DFT results

| formula | symmetry | case | theory | remark | cell volume per atom [Å3/atom] | expt. |
|---|---|---|---|---|---|---|
| α-AgGaO2 | - | pressure: 5 GPa | r2SCAN | - | 11.7 | AgGaO2 (Pna21) at ambient pressure: volume 13.59 Å³/atom (293 K, diffraction) |
| CuMg2AlSe4 | #82 | - | r²SCAN+rVV10 | - | 23.6 | - |
| TcAg2Zn | #164 | - | r2SCAN | - | 15.6 | - |
| 1T-NbTe2 | - | - | vdW-DF3-opt2 | - | 26.6 | NbTe2 (C2/m): volume 26.20 Å³/atom (diffraction) |
| LaRh2Ge2 | #139 | - | PBEsol | - | 18.2 | - |
| CuIn4Se6 | #1 | - | r2SCAN | - | 28.9 | - |
| ZnInPO | Pmc21 | -0.75% uniaxial strain along [100] | CHGNet 0.3.0 (machine-learned potential) | doubtful: it relaxed to a cell whose proportions differ from the given one's by over 8% | 18.6 | - |
| TaVWMo | #216 | - | r2SCAN | - | 15.6 | - |